Calculated properties

Kr (krypton) (#229) by rev-vdW-DF2 → theoretical smallest direct gap 7.006 eV [expt.: Kr (Fm-3m): optical gap 10.17 eV (n=1 exciton in vacuum-ultraviolet absorption)]
K₂MoO₃(SeO₃) (#14) by DFT-r2SCAN → mean electron mass 19.00 electron masses
La₆Ga₅Al (#71) by DFT-r2SCAN → resistivity times mean free path along worst axis 28.2 ×10⁻¹⁶ Ω m²
Fd-3m LiGa(111) on P63/mmc V2AlC(0001) by r²SCAN+rVV10 → work of separation 2.40 J/m², shortest distance across 2.46 Å, contact potential -1.80 eV